Computed values

At the HSE06 level, orthorhombic BaBr6K4 [Cmcm] shows a calculated smallest direct band-gap energy Eg,dir of 5.51 eV, a calculated Eg (with SOC) of 5.39 eV and a calculated lowest direct bandgap including spin-orbit interaction of 5.39 eV.
At the HSE06 level, monoclinic AgInMgTe3 [Cm] shows a calculated smallest direct band-gap energy Eg,dir of 1.24 eV and a calculated Eg (with SOC) of 1.11 eV.
According to HSE06, triclinic Al10Cs2Ge9HfO40Tl8 [P1] has a calculated smallest direct band-gap energy Eg,dir of 4.91 eV, a density of 5.19 g/cm3 and a decomposition energy (negative if stable) of 15 meV/atom.
At the HSE06 level, CeP2Se6 [P42/m] shows a calculated smallest direct band-gap energy Eg,dir of 1.41 eV and a calculated Eg (with SOC) of 1.32 eV.
According to HSE06, Th3P4-type As4Th3 has a calculated smallest direct band-gap energy Eg,dir of 0.74 eV. When it is measured, the band gap is 0.43 eV (experimental value quoted from the Gmelin handbook).
According to HSE06, triclinic C8H3Cl3N2O2 [P-1] has a calculated smallest direct band-gap energy Eg,dir of 3.92 eV and a calculated Eg (with SOC) of 3.88 eV.
According to HSE06, tetragonal Be2CuGaS4 [I-4] has a calculated smallest direct band-gap energy Eg,dir of 3.38 eV and a calculated Eg (with SOC) of 3.37 eV.
According to HSE06, orthorhombic Cl5K2LiMg [Cmc2_1] has a calculated smallest direct band-gap energy Eg,dir of 6.31 eV and a calculated Eg (with SOC) of 6.31 eV.